Computed values

Calculations on zinc sulfide [P3m1] (at 600 kelvin) with r²SCAN yield a κ_lat (a axis) of 14 W/(m K), a lattice thermal conductivity κl in the b direction of 14 W/(m K) and a LTC along the c-axis of 13 W/(m K).

With r²SCAN+rVV10 with HSE06 band edges, we obtain for the orthorhombic perovskite BaTiO3(100)/ScAuSn(100) heterointerface a VBO (BaTiO3 relative to ScAuSn) of -3.59 eV and a CBO (BaTiO3 relative to ScAuSn) of -0.23 eV.

Calculations on electrons in K2Cu2ThS4 [C2/m] with r²SCAN + SOC (remark: The undoped crystal's own electrons and holes change the coefficient by 10 μV/K or more up to 10¹⁸ per cm³ at 900 K, and the second set's often at heavier doping and lower temperature too. Those values hang on the gap, and on giving electrons and holes the same relaxation time. r2SCAN usually makes a gap too narrow. HSE06 gives these bands a gap of 1.95 eV) yield a S at carrier concentration 1e+18 cm⁻³ and T = 600 K of -626 μV K⁻¹, a S at carrier concentration 1e+19 cm⁻³ and T = 600 K of -428 μV K⁻¹, a S at carrier concentration 1e+20 cm⁻³ and T = 600 K of -232 μV K⁻¹ and a S at carrier concentration 1e+21 cm⁻³ and T = 600 K of -57 μV K⁻¹.

Calculations on BaLa2Cd [P4mm] with AM05 (remark: doubtful) yield a ⟨vF⟩ of 2.740 10⁵ m/s.

Calculations on Sr8IrAg2 [C2/m] with r²SCAN+rVV10 yield a worst-axis resistivity scaling figure of merit ρ0 × λ of 61.4 ×10⁻¹⁶ Ω m² and a current spin polarisation P of -16 %.

When InSb (F-43m) is measured, the volume is 33.98 Å³/atom (diffraction). With r²SCAN+D3(BJ), we obtain for indium antimonide [P4/nmm] a volume of 28.9 Å³ per atom.

Calculations on CaNiLiGa [R3m] (with the lattice vectors of SrNiLiGa) with rSCAN (remark: doubtful) yield a ⟨vF⟩ of 4.483 10⁵ m/s.

With PET-OMAD-S (machine-learned potential), we obtain for K3Na3Cd3Sn2PbS12 [C2] a maximum phonon frequency at Γ (simulation cell) of 357.2 cm⁻¹ and an E_mix (ref. KNaCdSnS4 and KNaCdPbS4, both I-4) of 0.524 meV per atom.